compound, space group, system, experiment, theory, remark, result
NaNb2PS10, "C2/c, No. 15", -, -, r2SCAN+rVV10, -, energy above hull 0.0 meV/atom; cohesive energy 4.32 eV/atom; density 2.99 g/cm³
interfacial Se_Si in the abrupt model of SiO2 on Si(110), -, 1.59×10¹⁴ cm⁻², -, r2SCAN meta-GGA, another sort of site lies lower; an idealized interface; this method failed its lab check, segregation energy (from the interior of Si) -1.19 eV; potential step from the dopant (rise of SiO2's bands against Si's) 0.01 eV
RbHg2InCl8, "P-1, No. 2", -, -, r2SCAN+rVV10, -, "electrons per atom (filled shells, Rb 4p) 6.0; band centre from the valence band top (filled shells, Rb 4p) -8.57 eV; electrons per atom (filled shells, Hg 5d) 9.9; band centre from the valence band top (filled shells, Hg 5d) -5.41 eV; electrons per atom (filled shells, In 5s) 0.8; band centre from the valence band top (filled shells, In 5s) -6.16 eV"
NdMn12, I-4m2, -, NdMn12 (I4/mmm): volume = 13.87 Å³/atom (diffraction), r2SCAN meta-GGA, -, volume 16.4 Å³/atom
Lu2Si2O7, C2/m, Si vacancy, -, r2SCAN with HSE06 band edges, -, zero phonon line (electron capture at charge -1) 3.48 eV; relaxation energy (electron capture at charge -1) 1.62 eV; mean phonon energy (electron capture at charge -1) 87 meV; classical barrier to nonradiative capture (electron capture at charge -1) 0.53 eV; emission peak if radiative (electron capture at charge -1) 1.86 eV; emission width at 300 K (electron capture at charge -1) 0.91 eV
NiRh2B, "Pnma, No. 62", -, -, r2SCAN meta-GGA, -, mean Bader charge (Ni) 0.26 e; mean Bader charge (Rh) -0.13 e; mean Bader charge (B) 0.00 e
C10H9ClN2O, "P-1, No. 2", -, -, r2SCAN+rVV10, -, mean electron effective mass 3.30 m_e
Ca2GeO4, Pnma, Sb on Ge's site, -, r2SCAN with HSE06 band edges, -, emission width at 300 K (hole capture at charge 0) 0.80 eV